Computed values

compound	symmetry	theory	estimated Stokes shift for trivalent cerium [eV]	estimated PL linewidth of each Ce(III) doublet component at T = 300 K [meV]
CaCN2 (calcium cyanamide)	R-3m	an estimate of Ce³⁺'s light (r²SCAN+U ΔSCF and a learned potential's force constants)	0.16	170